{"formula": "ammonium hexachloropalladate", "sg": "P2_1/c", "xc": "r2SCAN + spin-orbit coupling", "hole-band spin splitting [meV]": 0.00, "valence-band spin-splitting strength α_v [eV Å]": 0.00, "spin-splitting energy ΔE (CB) [meV]": 0.00, "spin-splitting coefficient α for conduction electrons [eV Å]": 0.00}
{"formula": "RbCd4As3", "sg": "R-3m", "xc": "r2SCAN+rVV10", "Rb 4p orbital occupancy per atom": 6.0, "Rb 4p-band center vs. E_F (occupied states) [eV]": -11.79, "Cd 4d orbital occupancy per atom": 10, "Cd 4d-band center vs. E_F (occupied states) [eV]": -8.99, "As 4s orbital occupancy per atom": 1.8, "As 4s-band center vs. E_F (occupied states) [eV]": -10.71}
{"formula": "NiSiSe3", "sg": "C2/m", "case": "at 300 K", "xc": "r2SCAN+rVV10", "median MFP of heat-carrying phonons [nm]": 38, "thermal-conductivity-weighted median phonon group velocity [km/s]": 2.4, "median lifetime of heat-carrying phonons [ps]": 15}
{"formula": "L21 Ru2CrSn", "case": "neutral Ru vacancy (VRu), Ru-rich", "xc": "r2SCAN meta-GGA", "unrelaxed E_form [eV]": 1.89, "total magnetic moment change ΔM [Bohr magnetons]": 0.0}
{"formula": "Heusler NbCo2Al", "sg": "Fm-3m", "xc": "DFT (PBEsol)", "total magnetic moment per atom [Bohr magnetons per atom]": 0.50, "lab value": "saturation moment per atom = 0.3375 μB"}
{"formula": "TiVTc2", "sg": "Fm-3m", "case": "(210) surface", "xc": "r2SCAN meta-GGA", "workfunction [eV]": 4.03}
{"formula": "LiZn2GaS4", "sg": "I-42m", "xc": "DFT (PBEsol)", "calculated bandgap energy [eV]": 2.50}
{"formula": "La3Ga5SnO14", "sg": "P321", "case": "N on O's site, site 6g at 0.08 0.23 0.76, in the growth that favours it most", "xc": "r2SCAN with HSE06 band edges", "remark": "By its imaginary polar vibration the perfect crystal would distort at 0 K, and these numbers are for the undistorted form", "formation energy with the Fermi level at midgap [eV]": 2.55}
{"formula": "MgSeO4", "sg": "Cmcm", "xc": "r2SCAN+rVV10", "shear modulus μ [GPa]": 49, "Young's modulus E [GPa]": 120}
{"formula": "Ta2IrO6", "sg": "P-3m1", "xc": "SevenNet-l3i5 (machine-learned potential)", "C44 [GPa]": 108.4, "ν (Hill average)": 0.322, "longitudinal wave speed c_L in a polycrystal [km/s]": 5.175, "transverse elastic wave velocity in the polycrystal [km/s]": 2.652, "Debye temperature (elastic) [K]": 401.2}
{"formula": "TiNbSb", "sg": "P4/nmm", "xc": "PET-OMat-S (machine-learned potential)", "B_0 [GPa]": 132}
{"formula": "NiRhTaO6", "sg": "P42nm", "xc": "r2SCAN meta-GGA", "AFM–PM transition temperature T_N [K]": 271, "MFA critical temperature T_c [K]": 350, "energy width of the spin-wave spectrum [meV]": 157, "fastest spin-wave speed [km/s]": 33, "slowest magnon speed [km/s]": 24}
{"formula": "Ti0.71Nb0.09Te0.2O2.04 glass", "xc": "r2SCAN+rVV10", "remark": "a learned potential made the glass", "density [g/cm³]": 4.24}
{"formula": "AlGaAs2(001) [zincblende (100)]/Ag2ZnSnS4(001) junction", "xc": "r2SCAN+rVV10", "interfacial work of separation [J/m²]": 1.13, "minimum interfacial distance [Å]": 2.45, "interfacial dipole shift [eV]": 0.472}
{"formula": "Rb2ZrBr6", "sg": "Fm-3m", "case": "(111) surface, 12.3 Å film", "xc": "DFT (PBEsol)", "γ_surf [J/m²]": 0.05}
{"formula": "alpha-nickel pyrophosphate", "sg": "P2_1/c", "case": "at 300 K", "xc": "r2SCAN+U", "cutoff frequency for 50% of the phonon heat transport in 100 nm grains [1/cm]": 79, "cutoff frequency for 90% of the phonon heat transport in 100 nm grains [1/cm]": 194}
{"formula": "Ca2Bi2O5", "sg": "P2_1/c", "xc": "r2SCAN meta-GGA", "EFG V_zz (Ca) [×10²¹ V/m²]": 3.64, "Ca-site field-gradient asymmetry parameter": 0.66, "magnitude of C_Q(Ca) [MHz]": 3.59, "highest zero-field quadrupole resonance frequency of the Ca nuclei [MHz]": 0.734, "EFG V_zz (Bi) [×10²¹ V/m²]": -60.4, "Bi-site field-gradient asymmetry parameter": 0.57}
{"formula": "La4N2TeSe2", "sg": "C2/m", "xc": "r2SCAN+rVV10", "formation energy from the elements [eV/atom]": -1.98}
{"formula": "BaAu2SiSe4", "sg": "I222", "xc": "HSE06 with spin-orbit coupling where it matters, at 300 K", "hole density-of-states effective mass (HSE06) [m_e]": 0.50}
{"formula": "Rb2HfS3", "sg": "Cmcm", "xc": "r2SCAN+rVV10 shifted to the HSE06 gap", "refractive index along the a axis at 589 nm": 2.09, "index of refraction for b-polarized light (589 nm)": 2.13, "c-axis refractive index at 589 nm": 2.31}
{"formula": "MgCd2HgS2Se2", "sg": "Pm", "xc": "HSEsol+SOC", "hole conductivity effective mass (directional harmonic mean) [m_e]": 0.321, "maximum phonon frequency at Γ (simulation cell) [1/cm]": 339.5, "energy of mixing ΔE_mix (reference states: Cd3HgS2Se2 and Mg3HgS2Se2, both in space group Pmm2) [meV/atom]": 0.378}
{"formula": "ScPt5Ge", "sg": "P4/mmm", "xc": "r2SCAN meta-GGA", "resistivity × MFP, worst axis [×10⁻¹⁶ Ω m²]": 27.2}
{"formula": "Ti6IrPt", "sg": "Pm-3", "xc": "r2SCAN meta-GGA", "DOS at E_F with SOC [per eV per atom]": 0.76, "atomization energy per atom with SOC [eV/atom]": 5.59}
{"formula": "Cu3SbTe4", "sg": "Pmm2", "case": "Aem2 order", "xc": "r2SCAN meta-GGA", "remark": "doubtful: it includes the strain energy of another functional's geometry", "formation energy from the elements [eV/atom]": -0.05}
{"formula": "Y2AsS", "sg": "R-3m", "xc": "r2SCAN meta-GGA", "S 3p-band center vs. E_F (occupied states) [eV]": -5.33}
{"formula": "ordered Sb2Se0.75S2.25", "sg": "P-1", "xc": "r2SCAN + spin-orbit coupling", "remark": "The undoped crystal's own electrons and holes change the coefficient by 10 μV/K or more up to 10¹⁸ per cm³ at 900 K, and the second set's often at heavier doping and lower temperature too. Those values hang on the gap, and on giving electrons and holes the same relaxation time. r2SCAN usually makes a gap too narrow. In the DFT code and without spin-orbit coupling, HSE06 gives these bands a gap of 1.68 eV", "undoped Seebeck coefficient along the best-conducting direction at 600 K [μV/K]": -891, "undoped Seebeck coefficient along the best-conducting direction at 900 K [μV/K]": -627, "Seebeck coefficient S of the undoped material at 600 K along the axis of second-highest conductivity [μV/K]": 21, "Seebeck coefficient S of the undoped material at 900 K along the axis of second-highest conductivity [μV/K]": -74, "S (undoped, third-best conducting axis, 600 K) [μV/K]": 26, "S (undoped, third-best conducting axis, 900 K) [μV/K]": -34}
{"formula": "LiF(100) contacted by Au(100), coincidence cell 2", "xc": "r2SCAN+rVV10 with HSE06 band edges", "remark": "this method failed a lab check: a barrier's change between two metals on one substrate", "electron barrier height [eV]": 6.99, "hole barrier height [eV]": 4.86}
{"formula": "Cu3MnSe2S2", "sg": "Cmm2", "case": "at 300 K", "xc": "r2SCAN meta-GGA", "lattice contribution to the thermal conductivity parallel to a [W/(m·K)]": 4.8, "κ_L,b [W/(m·K)]": 5.3, "lattice thermal conductivity κ_l in the c direction [W/(m·K)]": 5.0}
{"formula": "NbIr3", "sg": "P63/mmc", "xc": "r2SCAN meta-GGA", "450 nm reflectance [%]": 59, "550 nm reflectance [%]": 57, "633 nm reflectance [%]": 56, "650 nm reflectance [%]": 56}
{"formula": "AlAs(110)/BeTe(110) junction", "xc": "r2SCAN+rVV10", "interfacial work of separation [J/m²]": 1.52, "minimum distance across the interface [Å]": 2.22, "potential step due to the interface dipole [eV]": 0.05}
{"formula": "strontium carbide-I", "xc": "DFT (PBEsol)", "remark": "without LO-TO splitting", "highest-frequency Γ mode without LO–TO splitting [1/cm]": 1865, "lab value": "highest zone-centre phonon = 1850 cm⁻¹ (powder)"}
{"formula": "Na2PdC2", "sg": "P-3m1", "case": "-1.2% uniaxial strain along [0001]", "xc": "DFT (PBEsol)", "E_strained − E_unstrained [meV/atom]": 3.146, "σ_uniaxial (tensile > 0) [GPa]": -4.712}